First-principles data

r²SCAN+rVV10 run on monoclinic Br6 Na1 Rb1 Zn2 (C2/c, no. 15) finished: computed band-gap energy = 3.96 eV
r²SCAN run on cubic Ni7 Si1 (Fm-3m, no. 225) finished: computed band-gap energy = 0.00 eV
GW (G₀W₀@r²SCAN) run on tetragonal strontium stannate (I4/mcm, no. 140) finished: computed band-gap energy = 4.05 eV; vs experiment: SrSnO3 (Pnma): band gap = 4.16 eV
HSE06 run on Ag2NiRhF8 (P2/m) finished: computed band-gap energy = 0.20 eV
r²SCAN+rVV10 run on rhombohedral Ce3 Li3 Se8 U1 (R-3m, no. 166) finished: computed band-gap energy = 0.33 eV
HSE06 run on tetragonal Al2 Mo1 Ti1 (P4/mmm, no. 123) finished: computed band-gap energy = 0.00 eV
r²SCAN run on WNiRu (P21/m) finished: computed band-gap energy = 0.00 eV
HSE06 run on trigonal lutetium oxysulfide (Lu2O2S) (P-3m1, no. 164) finished: computed band-gap energy = 4.18 eV; vs experiment: optical gap = 4.48 eV (at an unstated temperature, by diffuse reflectance, on a powder)
HSE06 run on CsK2PuCl6 (R3) finished: computed band-gap energy = 3.77 eV
r²SCAN run on tetragonal ordered In0.5Al0.5Sb (P-4m2, no. 115) finished: computed band-gap energy = 0.89 eV
r²SCAN run on tetragonal Ba2 Ca1 Mn1 Se4 (P4/mmm, no. 123) finished: computed band-gap energy = 0.23 eV
HSE06 run on monoclinic C8H9N3S (P2_1, no. 4) finished: computed band-gap energy = 4.43 eV
r²SCAN run on Ba3Ga8Sn3 (C2/m) finished: computed band-gap energy = 0.00 eV
HSE06 run on tetragonal Hf4 Ru1 (I4/m, no. 87) finished: computed band-gap energy = 0.00 eV
r²SCAN+D3(BJ)-ATM run on tetragonal Ba1 Hf2 La1 O5 (P4/mmm, no. 123) finished: computed band-gap energy = 0.00 eV
r²SCAN run on monoclinic Al3 Pd1 Sc6 (P2_1/m, no. 11) finished: computed band-gap energy = 0.00 eV
SCAN run on Ni2GeO4 (Fd-3m), +3% uniaxial strain along [110] finished: computed band-gap energy = 2.14 eV
HSE06 run on tetragonal Br2 Co1 O2 Sr2 (I4/mmm, no. 139) finished: computed band-gap energy = 4.08 eV
HSE06 run on In5P4Sb (Imm2) finished: computed band-gap energy = 0.62 eV
HSE06 run on tetragonal As1 Br1 Cd2 (I-42d, no. 122) finished: computed band-gap energy = 1.38 eV
r²SCAN run on cubic Cu1 Ru4 Ta3 (Im-3m, no. 229) finished: computed band-gap energy = 0.00 eV
HSE06 run on monoclinic Cu4 Ge1 Si1 Te6 (Cm, no. 8) finished: computed band-gap energy = 0.00 eV
HISS run on tetragonal Bi1 Gd4 N4 Sb1 (P4/mmm, no. 123) finished: computed band-gap energy = 0.00 eV
HSE06 run on monoclinic Bi3 S6 Sm1 (P2_1/m, no. 11) (remark: 4f levels left out) finished: computed band-gap energy = 1.83 eV
GW (G₀W₀@PBEsol) run on triclinic C2H8ClNOGe (P-1, no. 2), on the lattice of C2H8ClNOSi finished: computed band-gap energy = 6.54 eV
r²SCAN+rVV10 run on monoclinic Cu1 N2 Sr8 (C2/m, no. 12) finished: computed band-gap energy = 0.00 eV
HSE06 run on triclinic Ga1 S2 (P-1, no. 2) finished: computed band-gap energy = 2.17 eV
HSE06 run on rhombohedral Hf1 O6 Sn2 Ti1 (R3, no. 146) finished: computed band-gap energy = 2.79 eV
r²SCAN+U run on Ni4RhTaO8 (Immm) finished: computed band-gap energy = 2.14 eV
HSE06+D3 run on rhombohedral Cl3 Si1 (R-3, no. 148) finished: computed band-gap energy = 6.40 eV
WC run on At4 Ba4 Pb1, (001)-oriented film, about 11 Å thick (on the ordered crystal's own axes) finished: computed band-gap energy = 0.47 eV
r²SCAN-L run on MoAs2 (Cmc21) finished: computed band-gap energy = 0.00 eV; vs experiment: MoAs2 (C2/m): band gap = 0 eV (a metal, no gap)